Computed values

We ran r²SCAN on rhombohedral CaRh₂IrGa₄ in R3̄m and found that its electric field gradient (EFG) Vzz at calcium nuclei is 0.01 ×10²¹ V/m², its electric field gradient (EFG) Vzz at rhodium nuclei is -1.14 ×10²¹ V/m² and its η of the EFG at Rh is 0.00.
We ran HSE06 on monoclinic Ba₃Ti₂VO₉ in C2/m and found that its maximum magnitude of the atomic-sphere moment μ(V) is 0.78 μB.
We ran r²SCAN on tetragonal YBiCu₂O₂Se₂ in P4mm and found that its electron polaron coupling constant α is 0.837, its conduction-band polaron binding energy is 25 meV, its conduction-band polaron mass is 0.25 m_e and its average longitudinal optical (LO) phonon energy is 30 meV.
We ran r2SCAN+U on the (010) surface of Sr2Mn2O5 in Pbam (ending in O over Sr) and found that its local magnetic moment of the topmost Mn atoms is 3.01 μB.
We ran r²SCAN on YAg(CO3)2 in C2/c and found that its vib. free energy (50 K) is 98 meV atom⁻¹, its vib. free energy (100 K) is 95 meV atom⁻¹, its vib. free energy (200 K) is 84 meV atom⁻¹, its vib. free energy (298 K) is 65 meV atom⁻¹, its vib. free energy (600 K) is -22 meV atom⁻¹ and its vib. free energy (1000 K) is -187 meV atom⁻¹.
When the (112̄0) rhombohedral Sr₂AsCl surface in R3̄m (slab thickness = 8.9 Å) is calculated with HSE06, the surface IP is 3.88 eV.
When monoclinic PbCdSSe in Cm is calculated with MACE-MPA-0 (machine-learned potential) (remark: without LO-TO splitting), the ω_max(Γ) is 238 cm⁻¹.
We ran r2SCAN+rVV10 on monoclinic InSnBr₂F in P2₁/m and found that its in-plane electron effective mass is 0.37 m_e, its m*_DOS (electrons) is 0.66 m_e, its conduction band effective density of states Nc at 300 K is 1.4e+19 cm⁻³, its gap to the next-higher conduction band is 0.00 eV, its hole eff. mass is 0.64 m_e and its effective mass of holes within the layers is 0.44 m_e.
When n-type carriers in rhombohedral Sr₃MgPdO₆ in R3̄c is calculated with HSE06 + spin-orbit coupling (remark: The electrons are so heavy that they may hop rather than move in bands, which the calculation assumes), the Seebeck coefficient α for a doping density of 1e+18/cm³ at 300 K is -819 uV/K, the Seebeck coefficient α for a doping density of 1e+19/cm³ at 300 K is -620 uV/K, the Seebeck coefficient α for a doping density of 1e+20/cm³ at 300 K is -423 uV/K and the Seebeck coefficient α for a doping density of 1e+21/cm³ at 300 K is -230 uV/K.
We ran r²SCAN on NiAs-type IrSn and found that its ΔEf is -0.25 eV atom⁻¹.
We ran LDA on monoclinic ordered CdS₀.₇₅Te₀.₁₂₅Se₀.₁₂₅ in Pm and found that its calculated band gap is 0.63 eV.
We ran HSE06 on ZnNiSi2O6 in C2/c and found that its frequency of the most intense Raman mode above 50 cm⁻¹ calculated with HSE06 is 317 cm⁻¹, its HSE06 Raman efficiency of the most intense line above 50 cm⁻¹ is 22.3 10⁻⁹ per cm and steradian, its HSE06-calculated total Raman efficiency S_tot for shifts above 50 cm⁻¹ without LO lines is 89.5 10⁻⁹ per cm and steradian, its strongest-peak-to-total Raman area ratio A_peak/A_total (HSE06) is 25 % and its highest Γ-point phonon frequency without LO–TO splitting (HSE06) is 1081 cm⁻¹.
We ran r2SCAN+rVV10 with HSE06 band edges on O_Sb in monoclinic InGa₂Sb₃ in Cc (4a (0.37, 0.41, 0.11), allowed μi giving the lowest defect ΔHf) and found that its defect formation energy E^f for a mid-gap Fermi level is 2.24 eV.
When CuGaS2 (I-42d) is measured, the volume is 18.75 Å³/atom (diffraction). When chalcopyrite copper gallium disulfide in I4̄2d is calculated with r²SCAN, the average volume per atom is 18.6 Å³ per atom.
We ran HSE06, of the electrons alone, at long wavelengths on thorutite (thorium titanate) and found that its birefringence δ is 0.094 and its optical refractive index is 2.147.
When the (201) orthorhombic Ca₂HfS₄ surface in Cmmm (S-terminated, with Ca₂HfS₂ beneath) is calculated with r²SCAN, the isotropic surface stress f (tensile positive) is 0.5 N/m.
We ran r²SCAN on the (21-1) surface of La3Y13O24 in C2 (ending in 2 O over O, from the bulk band edges) and found that its surface IP is 5.79 eV.
When the (110) tetragonal PdAg₄Au₄ surface in I4/mmm is calculated with r²SCAN, the surface energy γ is 1.10 J/m2.
When cubic RbK₂CoH₆ in Fm3̄m is calculated with r²SCAN, the mean Rb Bader volume is 25.7 Å3, the mean K Bader volume is 21.4 Å3, the mean Co Bader volume is 12.2 Å3 and the mean H Bader volume is 10.4 Å3.
When tetragonal Sr₄FeSnO₈ in P4/mmm is calculated with r2SCAN+U, the density of states at the Fermi energy including spin-orbit interaction is 0.04 per eV per atom.
When CuIn in P63/mmc (-1.5% uniaxial strain along [1-100]) is calculated with MACE-MPA-0 (machine-learned potential), the lowest optical-branch frequency at the BZ center (negative for an imaginary mode) is 92.27 cm⁻¹.
When orthorhombic Sr₂MnAs₂ in Ibam is calculated with HSE06, the calculated Eg^dir is 1.82 eV and the calculated band gap with SOC is 1.74 eV.
We ran strained cells' levels (r2SCAN, without spin-orbit coupling) on rhombohedral Ca₃SnTe₄ in R3̄m (temperature: 600, bands: hse06, carriers: holes, doping: 19) and found that its hole deformation potential Ξh is 1.4 eV.
We ran r²SCAN on tetragonal NbCo₄Ge₃ in I4/mmm (remark: doubtful: it relaxed to a cell whose proportions differ from the given one's by over 8%) and found that its total magnetic moment per atom is 0.60 Bohr magnetons per atom.
When triclinic SrFe₂IrO₆(O₂) in P1̄ is calculated with r2SCAN+U, the mean atoms-in-molecules (AIM) charge on Sr is 1.68 e, the mean atoms-in-molecules (AIM) charge on Fe is 1.90 e, the mean atoms-in-molecules (AIM) charge on Ir is 2.34 e and the mean atoms-in-molecules (AIM) charge on O is -0.98 e.
When O on Sb's site in half-Heusler TiCoSb in F-43m is calculated with r2SCAN with HSE06 band edges, the N_unpaired (q = -1) is 0.00, the N_unpaired (q = -2) is 1 and the N_unpaired (q = -3) is 0.00.
When monoclinic KLaTiS₄ in P2₁/m is calculated with HSE06, the calculated band gap is 3.03 eV.
When tetragonal Ru₂MnSi in P4/mmm is calculated with r2SCAN + spin-orbit coupling, the orbital contribution to the Ru magnetic moment with spins oriented along the c axis is 0.021 μB and the orbital contribution to the Mn magnetic moment with spins oriented along the c axis is 0.027 μB.
We ran r2SCAN+rVV10 on orthorhombic CsSr₂Cl₅ in Immm (T/K = 300) and found that its 3rd-order/2nd-order force ratio in percent for thermal displacements with classical statistics is 25, its Γ_4ph as a percentage of Γ_total for heat-carrying phonons is 19 and its percent of lattice heat conduction due to interband phonon tunneling is 15.
Experiment gives TiSn2O4 (P42/mbc) an optical gap of 1.5 eV (roughly, the onset of the photovoltage, at an unstated temperature, by surface photovoltage spectroscopy, on a powder). When tetragonal TiSn₂O₄ in P4₂/mbc is calculated with HSE06, the calculated Eg^dir is 2.09 eV, the D_calc is 5.38 g/cm³ and the energy relative to competing phases is 34 meV atom⁻¹.
When SiO₂(001) [I4̄2d] (distorted by relaxation)/cubic TaN(100) is calculated with r2SCAN+rVV10 (remark: this method missed its lab check), the film electronic permittivity (out-of-plane) is 2.25.
We ran r2SCAN+rVV10 on monoclinic La₄Sb₂AsS in P2/m and found that its Im ε_inter at ħω = 3 eV is 9.0 and its Im ε_inter at ħω = 5 eV is 7.6.